| compound | symmetry | case | theory | remark | result | experiment |
|---|---|---|---|---|---|---|
| AuOBr | P2$_1$/c | - | r²SCAN+D4 | - | magnetic moment 0.0 μB per atom | - |
| TlIrKH$_7$ | Cm | start: HSE06 | derived from G0W0 from HSE06 | - | G0W0 correction to the HSE06 band gap 1.23 eV | - |
| MoSi2-type PdTi$_2$ | I4/mmm | - | DFT-r2SCAN | - | cell volume per atom 16 Å³/atom | volume = 16.00 Å³/atom (diffraction) |
| AlLi$_8$ | R$\bar{3}$ | - | DFT-PBE | - | magnetic moment 0.0 μB per atom | - |
| 2H-CuScO2 | P63/mmc | - | optB88-vdW | - | average electron effective mass 1.02 m₀ | - |
| diamond (C) | - | under an applied pressure of 8 GPa | DFT-PBE | without LO-TO splitting | top zone-centre optical mode 1317 1/cm | C (diamond, Fd-3m) at ambient pressure: highest zone-centre phonon = 1332 cm⁻¹ (single crystal, Raman) |
| NiAs-type FeN | P6$_3$/mmc | - | DFT-r2SCAN | - | ρ 6.69 g/cm3; energy above the convex hull of competing phases 161 meV atom⁻¹; E$_{coh}$ 4.70 eV atom⁻¹; density of states at the Fermi level 0.26 per eV per atom | - |
| CdHf | P4/mmm | - | DFT-r2SCAN | - | ρ 11.62 g/cm3; E$_{coh}$ 3.71 eV atom⁻¹ | - |
| ZnCu$_5$BaP$_2$ | P4/mmm | - | DFT-r2SCAN | - | ρ 6.64 g/cm3; energy above the convex hull of competing phases -7 meV atom⁻¹; E$_{coh}$ 3.74 eV atom⁻¹; density of states at the Fermi level 0.21 per eV per atom | - |
| Li$_3$Co$_2$P$_3$O$_{11}$ | P1 | element: Li | DFT-r2SCAN | - | energy above the convex hull with all lithium removed 54 meV atom⁻¹ | - |
| B2 ZnAu | Pm$\bar{3}$m | - | DFT-PBEsol | without LO-TO splitting | top zone-centre optical mode 146 1/cm | - |
| sphalerite ZnTe | - | uniaxial strain ε = +3% along [111] | DFT-PBEsol | doubtful | σ (uniaxial, tension positive) 2.476 GPa | - |
| AlB2-type YB$_2$ | P6/mmm | - | DFT-PBEsol | without LO-TO splitting | top zone-centre optical mode 626 1/cm | - |
| AuKS$_2$ | P4/mbm | - | r²SCAN, of the electrons alone, at long wavelengths | - | birefringence magnitude 1.056 | - |
| TbNbO4 | C2/c | - | DFT-r2SCAN | - | incompressibility 152 GPa | - |
| Fe$_3$Mg$_4$Ca$_4$H$_{22}$ | P$\bar{4}$3m | - | DFT-r2SCAN | - | magnetic moment 0.0 μB per atom | - |
| Zn$_2$Ca$_2$I | P6$_3$/mmc | - | r²SCAN+rVV10 | - | cell volume per atom 27 Å³/atom | - |
| Mo$_2$TiScC$_4$ | P$\bar{3}$m1 | - | PBEsol with the coupling to phonons | - | Sommerfeld coefficient 20.72 mJ/(mol K²) | - |
| CaY2Te3 | Immm | - | r²SCAN+rVV10 | - | ρ 5.62 g/cm3; energy above the convex hull of competing phases 36 meV atom⁻¹; E$_{coh}$ 4.73 eV atom⁻¹; density of states at the Fermi level 0.43 per eV per atom | - |
| rhombohedral CaSnN2 | #166 | temperature: 300, carriers: holes, doping: 19 | AMSET in r²SCAN with spin-orbit coupling | - | S (AMSET, p = 10¹⁹ cm⁻³, T = 300 K) 427 uV/K | - |
| CsCl-type RhY | - | wavelength: 1550, thickness: 10 | DFT-r2SCAN | - | lowest principal plasma energy 4.71 eV; E$_p$,mid/E$_p$,max of the three principal plasma energies 1; reflectivity R(λ = 1550 nm) 81 %; plasmonic figure of merit −ε′/ε″ at 1550 nm 0.92; CIE L* 72; CIE a* 7 | - |
| L12 Cu$_3$Pt | - | - | r²SCAN+rVV10 | - | ρ 12.97 g/cm3; energy above the convex hull of competing phases -22 meV atom⁻¹; E$_{coh}$ 4.78 eV atom⁻¹; density of states at the Fermi level 0.40 per eV per atom | - |
| ZrRb$_2$Te$_2$Se | Cmc2$_1$ | - | DFT-r2SCAN | - | ρ 4.00 g/cm3; energy above the convex hull of competing phases 20 meV atom⁻¹; E$_{coh}$ 3.71 eV atom⁻¹ | - |
| BaPtHg | Pnma | - | DFT-r2SCAN | - | ρ 11.03 g/cm3; E$_{coh}$ 3.45 eV atom⁻¹; density of states at the Fermi level 0.281 per eV per atom | - |
| GaBAs2 | P-4m2 | -2% biaxial strain in the (001) plane | DFT-PBEsol | - | lowest optical-branch frequency at the BZ center (negative for an imaginary mode) 102.3 1/cm | - |
| Hg2MgZnSe2Te2 | Pmm2 | 1 + 1 superlattice | DFT-PBE | doubtful: the gap is so narrow that the bands may be crossed or inverted | computed energy gap 0.0 eV | - |
| VLi$_3$S$_4$ | I$\bar{4}$2m | - | DFT-PBE | - | computed energy gap 1.6 eV | - |
| RbKCl2 | Fm-3m | - | r²SCAN+rVV10 | - | magnetic moment 0.0 μB per atom | - |
| TlCs$_3$Cl$_4$ | Fmm2 | - | r²SCAN, averaged at 300 K | - | mean hole effective mass m$_h$* 1.25 m₀ | - |
| Ga$_2$PdEu | Cmcm | - | DFT-r2SCAN | - | enthalpy of formation -0.7 eV atom⁻¹ | - |
| Pb2SnBrF5 | Cm | - | r²SCAN+rVV10 | - | cell volume per atom 18 Å³/atom | - |
| PI3 | P63 | - | r²SCAN+D4 | - | cell volume per atom 41 Å³/atom | - |